DFT results

K2ZnTe2 (Ibam)
functional: GGA-PBEsol
lowest optical phonon frequency at Γ (imaginary shown as negative): 47.59 cm^-1

RbLiTeF6 (P312)
functional: GGA-PBEsol
lowest optical phonon frequency at Γ (imaginary shown as negative): -87.40 cm^-1
mean electronic dielectric constant ε∞: 2.224
direction-averaged n(0): 1.491
birefringence Δn (ne − no): -0.047

CaGa2SiN4 (I-42m), at 3 GPa
functional: r2SCAN+D3(BJ)
lowest optical phonon frequency at Γ (imaginary shown as negative): 202.7 cm^-1
mean electronic dielectric constant ε∞: 5.333
direction-averaged n(0): 2.309
birefringence Δn (ne − no): -0.065

Na2HgSiS3Se (Cm)
functional: SevenNet-0 (machine-learned potential)
lowest optical phonon frequency at Γ (imaginary shown as negative): 44.10 cm^-1

rhombohedral perovskite KNbO3, (11-20) in-plane biaxial strain of +1%
functional: r2SCAN meta-GGA
lowest optical phonon frequency at Γ (imaginary shown as negative): 174.9 cm^-1
mean electronic dielectric constant ε∞: 4.766
direction-averaged n(0): 2.183
experimental value: unstrained KNbO3 (Amm2): electronic permittivity 4.69, refractive index 2.3

Ag5Al (P4/mmm), under uniaxial strain of +1.5% in the [100] direction, other dimensions fixed
functional: GGA-PBEsol
lowest optical phonon frequency at Γ (imaginary shown as negative): 56.23 cm^-1

NaCuSe (Cmcm), 6 GPa
functional: r2SCAN+D3(BJ)-ATM
lowest optical phonon frequency at Γ (imaginary shown as negative): 50.66 cm^-1
mean electronic dielectric constant ε∞: 6.750
direction-averaged n(0): 2.598

In3AlP4 (R3m), shear strain of +0.75% between the [11-20] and [0001] directions
functional: GGA-PBEsol
lowest optical phonon frequency at Γ (imaginary shown as negative): 44.32 cm^-1

Ag2SiTe3 (P21/c)
functional: GGA-PBEsol
lowest optical phonon frequency at Γ (imaginary shown as negative): 28.35 cm^-1

Ti6Ga2O (P-3m1)
functional: N12
lowest optical phonon frequency at Γ (imaginary shown as negative): 56.91 cm^-1

RhAuAg4 (Pmmm)
functional: r2SCAN meta-GGA
lowest optical phonon frequency at Γ (imaginary shown as negative): 43.11 cm^-1

rhombohedral graphite (C) (R-3m), 1.5 GPa
functional: GFN1-xTB (tight binding)
lowest optical phonon frequency at Γ (imaginary shown as negative): 760.2 cm^-1

AgTaWMo (Pmmm)
functional: r2SCAN meta-GGA
lowest optical phonon frequency at Γ (imaginary shown as negative): 81.88 cm^-1
dimensionless electron–phonon coupling λel-ph: 0.730
electronic MFP λe (T = 300 K): 3.893 nm

TiRh3 (Pm-3m)
functional: GGA-PBEsol
lowest optical phonon frequency at Γ (imaginary shown as negative): 171.6 cm^-1

SrSnS2 (P21/m)
functional: PET-OMAD-S (machine-learned potential)
lowest optical phonon frequency at Γ (imaginary shown as negative): 40.48 cm^-1

zinc-blende InP (F-43m), -1% biaxial strain in the (110) plane
functional: Vashishta (force field)
lowest optical phonon frequency at Γ (imaginary shown as negative): 327.1 cm^-1

NaBC (P63/mmc), -1.5% biaxial strain in the (0001) plane
functional: r2SCAN+D3(BJ)-ATM
lowest optical phonon frequency at Γ (imaginary shown as negative): 166.4 cm^-1

Cu2CdHfSe2Te2 (Fmm2)
functional: GGA-PBEsol
lowest optical phonon frequency at Γ (imaginary shown as negative): 34.48 cm^-1

Sn2HfGeN4 (Cm), ε_[010] = +2%, uniaxial
functional: r2SCAN meta-GGA
lowest optical phonon frequency at Γ (imaginary shown as negative): 83.64 cm^-1
mean electronic dielectric constant ε∞: 8.534
direction-averaged n(0): 2.921

HfZr2C3 (P3m1), (0001) in-plane biaxial strain of +0.8%
functional: SevenNet-l3i5 (machine-learned potential)
lowest optical phonon frequency at Γ (imaginary shown as negative): 77.18 cm^-1

HfPdCuIn (F-43m), +4.5% biaxial strain in the (110) plane, other dimensions held
functional: GGA-PBEsol
lowest optical phonon frequency at Γ (imaginary shown as negative): 68.26 cm^-1

Au2AgZn (P4/mmm), 8 GPa
functional: HISS
lowest optical phonon frequency at Γ (imaginary shown as negative): 75.48 cm^-1

V2Se3Te (P-6m2), at the lattice parameters of Mo2Se3Te
functional: HSE06+D3(BJ)
lowest optical phonon frequency at Γ (imaginary shown as negative): -250.7 cm^-1

Sc3GaAl2N6 (P3m1)
functional: r2SCAN meta-GGA
lowest optical phonon frequency at Γ (imaginary shown as negative): 76.20 cm^-1

NbRh2Al3 (P4/mmm), (001) in-plane biaxial strain of -1%
functional: GGA-PBEsol
lowest optical phonon frequency at Γ (imaginary shown as negative): 116.7 cm^-1

Lu2Zr2O7 (C2/m)
functional: PET-MAD-S 1.6 (machine-learned potential)
lowest optical phonon frequency at Γ (imaginary shown as negative): 55.44 cm^-1

Si2C3 (I-4m2)
functional: r2SCAN meta-GGA
lowest optical phonon frequency at Γ (imaginary shown as negative): 226.1 cm^-1
mean phonon thermal conductivity κph at a temperature of 300 K: 67.03 W/m·K
in-plane (⊥ c) lattice thermal conductivity at room temperature: 72.91 W/m·K
direction-averaged lattice contribution to the thermal conductivity at room temperature with every element isotopically pure: 71.36 W/m·K

Mo3GeSi2 (P4/mmm)
functional: PET-MAD-S 1.6 (machine-learned potential)
lowest optical phonon frequency at Γ (imaginary shown as negative): 111.0 cm^-1

α-MoTe2, ε_[11-20] = +1%, uniaxial
functional: rev-vdW-DF2
lowest optical phonon frequency at Γ (imaginary shown as negative): 24.63 cm^-1
mean phonon thermal conductivity κph at a temperature of 300 K: 15.78 W/m·K
in-plane (⊥ c) lattice thermal conductivity at room temperature: 22.54 W/m·K
direction-averaged lattice contribution to the thermal conductivity at room temperature with every element isotopically pure: 16.78 W/m·K
experimental value: unstrained MoTe2 (P63/mmc): thermal conductivity 19 W/(m K) (single crystal, in the basal plane, 300 K, beam-offset TDTR)

Li7TaO6 (R3), (11-20) in-plane biaxial strain of -0.75%
functional: r2SCAN meta-GGA
lowest optical phonon frequency at Γ (imaginary shown as negative): 185.8 cm^-1
mean electronic dielectric constant ε∞: 3.239
direction-averaged n(0): 1.800

Cs3H2F (Immm)
functional: BLYP
lowest optical phonon frequency at Γ (imaginary shown as negative): 35.39 cm^-1

RuCu2Al4 (I4/mmm)
functional: GGA-PBEsol
lowest optical phonon frequency at Γ (imaginary shown as negative): 63.39 cm^-1
basal-plane ρe-ph at room temperature: 34.57 uOhm cm
phonon contribution to the c-axis resistivity at room temperature: 30.25 uOhm cm
dimensionless electron–phonon coupling λel-ph: 0.666
electronic MFP λe (T = 300 K): 4.093 nm